DFT results

## MnV2O4 [Fd-3m]
HSEsol results
Mn spin moment: 3.98 μB
V spin moment: 1.53 μB
observed: ordered moment 4.2 μB (for Mn, roughly, at 5 K, by neutron diffraction, on a powder), ordered moment 1.3 μB (for V, roughly, at 5 K, by neutron diffraction, on a powder)